First-principles data

Crystal, Symmetry, Case, Method, Remark, V/N [Å³ per atom], experiment
Mg(ClO4)2, #14, -, r2SCAN+rVV10, -, 12, "volume 12.82 Å³/atom (296 K, diffraction)"
In4Te7Se3, #6, -, r2SCAN+rVV10, -, 33, -
Rb3V2F7, #139, -, r2SCAN+U, -, 16, -
Sr3IBr5, #65, -, r2SCAN+rVV10, -, 40, -
Y3CuSiS7, #173, -, r2SCAN, -, 20, -
ZrTiSn, #129, -, r2SCAN, -, 21, -
TeSe, P1, -1% uniaxial strain along [100], r2SCAN+D3(BJ), -, 30, -
Ca2CdUS6, R3, -, r2SCAN+rVV10, -, 24, -
Ba2MgWO6, #123, "P4/mmm ordered phase, 33% dissimilar pairs", PBEsol, -, 13, Ba2MgWO6 (Fm-3m): volume 13.35 Å³/atom (diffraction)
Pd2Pt7AuAg, #8, biaxially strained by +1% in the (010) plane, EAM (force field), -, 15, -
Fe9O10, #2, -, MACE-MPA-0 (machine-learned potential), not the ground state, 11, -
ZnBeSe2, I-42d, -, HSE06, -, 20, -